First-principles data

A Te-on-Ga antisite defect in Ga2GeTe [I-42d] (defect formation energy minimized over growth conditions) was studied in r2SCAN+rVV10 with HSE06 band edges, where its formation energy with Fermi level in mid gap equals 2.44 eV. LaCoIrO6 (lanthanum cobalt iridium oxide) [P312] was studied in DFT-HSE06, where its sizes of the largest moments within atomic spheres (Ir) equals 1.18 μB and its sizes of the largest moments within atomic spheres (O) equals 0.19 μB. Within band alignment in G0W0 (on r2SCAN's bands), a (100)-oriented surface of CaPdF4 (calcium palladium fluoride) [I4/mcm] is found to have a surface ionisation energy by G0W0 at the most stable face of 8.78 eV and a surface electron affinity by G0W0 at the most stable face of 3.87 eV. Within DFT-r2SCAN, intermetallic LaCu2Sn3 [P6/mmm] (same cell size and shape as LaCu2Ga3) is found to have a lowest optical phonon at the zone centre (negative if imaginary) of -78.38 cm⁻¹. L12 FePt3 was studied in DFT-r2SCAN (remark: not the ground state), where its volume equals 15 Å³ per atom. Experimentally, it has a volume of 14.42 Å³/atom (diffraction). Pb migration by the interstitial mechanism in tetragonal PbTiO3 [P4mm] (charge: 2, path: the easiest that leads in all three directions) was studied in r2SCAN on a learned potential's paths, where its migration barrier in all three directions equals 1.16 eV. Within PET-MAD-S 1.6 (machine-learned potential), LiRh6Si4 (lithium rhodium silicide) [P-6m2] is found to have a formation energy of -0.8 eV per atom. Ba2AgTeO6 [I4/m] was studied in DFT-r2SCAN, where its Curie Weiss temperature equals -47 K. Within DFT-r2SCAN, MgTi2O2(PO4)2 [P2_1/c] is found to have an elastic constant (C44) of 79.2 GPa, an elastic constant (C55) of 54.3 GPa, an elastic constant (C66) of 76.9 GPa, an elastic constant (C15) of 28.4 GPa, an elastic constant (C25) of 17.9 GPa and an elastic constant (C35) of 17.1 GPa. A B-for-Ga substitution in zinc-blende gallium nitride (substitution level 1/16) was studied in r2SCAN+rVV10, where its substitution energy equals 0.4 eV. Within DFT-r2SCAN, intermetallic Sc4PdCu2Zn [R-3m] is found to have a plasma frequency of 4.52 eV, a rms Fermi velocity of 4.84 ×10⁵ m/s, a resistivity times mean free path of 12.0 ×10⁻¹⁶ Ω m², a lowest plasma frequency of 4.18 eV, a highest plasma frequency of 4.68 eV and a resistivity times mean free path along best axis of 11.3 ×10⁻¹⁶ Ω m². Within DFT-r2SCAN, intermetallic YHf3Ru4 [R-3m] is found to have a formation energy of -0.7 eV per atom. SrBiAs (strontium bismuth arsenide) [P2_1/m] was studied in r2SCAN+rVV10, where its states at Fermi level with spin-orbit coupling equals 0.39 per eV per atom. Within r2SCAN+U, Ca2NbWO6 (calcium niobium tungsten oxide) [P2_1/c] (at 600 kelvin) is found to have a lattice thermal conductivity (a) of 2.9 W/(m K), a lattice thermal conductivity (b) of 2.8 W/(m K) and a lattice thermal conductivity (c) of 2.8 W/(m K). TlCuZn14S16 (thallium copper zinc sulfide) [P-4m2] was studied in r2SCANh, where its magnetic moment equals 0.0 μB per atom. Within HISS, Ga2Al3As4Sb [Imm2] is found to have a calculated band gap of 1.8 eV. intermetallic Ce2RuAl [P6_3cm] was studied in DFT-r2SCAN, where its density equals 7.80 g/cm³. Cs4PuF7 (cesium plutonium fluoride) [C2/m] was studied in r2SCAN+U, where its mean Bader charge (Cs) equals 0.91 e, its mean Bader charge (Pu) equals 2.27 e and its mean Bader charge (F) equals -0.84 e. LiTbW2O8 (lithium terbium tungsten oxide) [P2/c] was studied in DFT-r2SCAN, where its nearest neighbours (W–O) equals 1.77 Å, its nearest neighbours (Li–O) equals 2.07 Å and its nearest neighbours (Tb–O) equals 2.23 Å. Na2SrPuBr8 (sodium strontium plutonium bromide) [P2/m] was studied in r2SCAN+rVV10, where its nearest neighbours (Pu–Br) equals 2.75 Å, its nearest neighbours (Na–Br) equals 2.82 Å and its nearest neighbours (Sr–Br) equals 2.92 Å. intermetallic Y2Cu3AuAl4 [P-4m2] was studied in DFT-r2SCAN, where its reflectance (450 nm) equals 43 %, its reflectance (550 nm) equals 43 %, its reflectance (633 nm) equals 65 % and its reflectance (650 nm) equals 68 %. Within r2SCAN+U, RbFe3(SeO4)2(OH)6 [R-3m] is found to have a mean Bader charge (Rb) of 0.89 e, a mean Bader charge (Fe) of 2.01 e, a mean Bader charge (H) of 0.61 e, a mean Bader charge (Se) of 2.99 e and a mean Bader charge (O) of -1.19 e. Within DFT-HSE06, a (10-10)-oriented surface of La2AsTe [R-3m] (film thickness 11.4 Å) is found to have a work function of 3.3 eV. Within r2SCAN+rVV10, the silver (111)/lanthanum oxychloride (001) interface (remark: this method failed a lab check: a work of adhesion's change between two substrates) is found to have a work of separation of 0.39 J/m², a work of adhesion (at most twice the metal's surface energy) of 0.39 J/m² and a contact angle of 133 degrees.